Computed values

* monoclinic Ca8IrIn2 intermetallic (C2/m, no. 12): r2SCAN meta-GGA atomic volume 31.1 Å³ per atom
* monoclinic magnesium titanium oxide Mg3Ti9O16 (Pm, no. 6): r2SCAN meta-GGA atomic volume 10.9 Å³ per atom
* orthorhombic Cu5Ga intermetallic (Cmmm, no. 65): r2SCAN+D3(BJ)-ATM atomic volume 11.8 Å³ per atom
* B2 ZnMn (Pm-3m, no. 221): DFT-LDA atomic volume 12.1 Å³ per atom [measured: volume = 14.47 Å³/atom (diffraction)]
* RbKSr2Bi2 (P4mm): r2SCAN+rVV10 atomic volume 46.0 Å³ per atom
* orthorhombic NbTi2Ge2Si4 (C222, no. 21): optPBE-vdW atomic volume 15.2 Å³ per atom
* Rb2AuCuS2 (C2/m): SOGGA11 atomic volume 39.9 Å³ per atom
* CsYO2 (P63/mmc): PET-OMat-S (machine-learned potential) atomic volume 18.8 Å³ per atom
* orthorhombic ZrGeTe4 (Cmc21, no. 36): RPBE (remark: it relaxed far from the starting structure) atomic volume 41.6 Å³ per atom [measured: volume = 29.04 Å³/atom (150 K, diffraction)]
* orthorhombic Zr8Co3Pd intermetallic (C222, no. 21): r2SCAN meta-GGA atomic volume 19.0 Å³ per atom
* CuAl2-type Fe2B: r2SCAN meta-GGA atomic volume 9.2 Å³ per atom [measured: volume = 9.24 Å³/atom (diffraction)]
* tetragonal ZnPb4S3Se2 (I4mm, no. 107): r2SCAN meta-GGA atomic volume 26.3 Å³ per atom
* triclinic KSeO4 (P-1, no. 2): DFT (PBEsol) atomic volume 17.6 Å³ per atom
* monoclinic scandium indium gallium nitride Sc2InGaN4 (Pm, no. 6): DFT (PBEsol) atomic volume 13.8 Å³ per atom
* orthorhombic calcium nickel platinum oxide CaNiPtO4 (Imma, no. 74): r2SCAN+U atomic volume 12.4 Å³ per atom
* ZrS (P4/nmm), +1% uniaxial strain along [100]: r2SCAN meta-GGA atomic volume 18.0 Å³ per atom [measured: unstrained ZrS (P4/nmm): volume = 19.88 Å³/atom (diffraction)]